With rMS-RPBEl, we obtain for Sn2AgMg (P4/mmm, tetragonal) an average volume per atom of 22.5 Å3/atom. Calculations on CoFeRu4Sc6 (P4/mmm, tetragonal) (superlattice, 1/1 stacking) with AM05 yield a net magnetic moment μ of 0.12 μB per atom. Calculations on Ga5AgTe8 (C2, monoclinic) with r²SCAN+SOC (remark: The undoped crystal's own electrons and holes change the coefficient by 10 μV/K or more up to 10¹⁸ per cm³ at 300 K, up to 10¹⁹ at 600 K and up to 10²⁰ at 900 K, and the second set's often at heavier doping and lower temperature too. Those values, of which some even have their sign reversed, hang on the gap, and on giving electrons and holes the same relaxation time. r2SCAN usually makes a gap too narrow. HSE06 gives these bands a gap of 0.56 eV) yield a thermopower S at 300 K (undoped, direction of third-highest electrical conductivity) of -197 μV/K, a thermopower S at 600 K (undoped, direction of third-highest electrical conductivity) of -126 μV/K and a thermopower S at 900 K (undoped, direction of third-highest electrical conductivity) of -103 μV/K. Calculations on the (211) surface of Na2Sr2(SO4)3 (I213) with r²SCAN yield a surface energy per unit area of 0.42 J/m2. Calculations on the 99Ru Mössbauer spectrum of Mn5Co6Ru (Cmmm) with r²SCAN yield a Ru isomer shift relative to Ru metal of 0.07 mm/s, a signed quadrupole coupling constant (QCC) of Ru of 0.07 mm/s, a ruthenium electric field gradient (Vzz) of 0.88 ×10²¹ V/m² and a Ru quadrupolar asymmetry parameter ηQ of 0.93. Calculations on GaIn4AgSe8 (P-42m, tetragonal) with r²SCAN+rVV10 (remark: without LO-TO splitting) yield a top zone-centre optical mode of 244 1/cm. Calculations on Au5Ni2La4 (P2/m, monoclinic) with r²SCAN yield a DOS at the Fermi level (SOC included) of 0.73 per eV per atom. Calculations on Zn3HgK2F12 (C2/m, monoclinic) with r²SCAN yield a net magnetic moment μ of 0.10 μB per atom. In experiments on TaO (Fm-3m) at ambient pressure, the volume is 10.50 Å³/atom (diffraction). With vdW-DF3-opt1, we obtain for TaO (R-3m) (at 4 GPa) an average volume per atom of 10.8 Å3/atom. With HSE, we obtain for Rb3Sr2PaS6 (C2/m) a computed Eg (direct) of 3.46 eV, a computed SOC-corrected band gap of 3.35 eV and a computed direct band gap with SOC of 3.35 eV. With r²SCAN, we obtain for Zr2HfN3 (P-3m1, trigonal) an ωp (E ∥ a) of 8.3 eV and a plasma energy along the c axis of 7.9 eV. Calculations on Ti5Al2C3 (R-3m) with r²SCAN yield an average on-site IFC (Ti) of 269 N/m, an average on-site IFC (Al) of 86 N/m and an average on-site IFC (C) of 268 N/m. With rVV10, we obtain for MoSSe (P3m1) a lowest zone-center optical phonon frequency (negative if imaginary) of 17.42 1/cm. Calculations on Ta2ZnO6 (Imm2, orthorhombic) with r²SCAN yield an upper bound on the polarization switching barrier of 399 meV atom⁻¹, an upper bound on the polar well depth of 45.5 meV atom⁻¹ and an E_nonpolar − E_polar of 45.5 meV atom⁻¹. Calculations on amorphous Lu37Hf34Ti29 oxide with r²SCAN+rVV10 (remark: a learned potential made the glass; this method failed its lab check; its conductivities tend to be low) yield a κ at 300 K in the Allen-Feldman model of 0.759 W/m-K and a thermal diffusivity κ/(ρc) at 300 K of 0.309 mm²/s. With GGA-PBEsol, we obtain for a (010)-oriented NiYbC2 surface (Amm2, orthorhombic) (4.5 Å thick film) a mean nearest-neighbour (NN) spacing of 1.731 Å.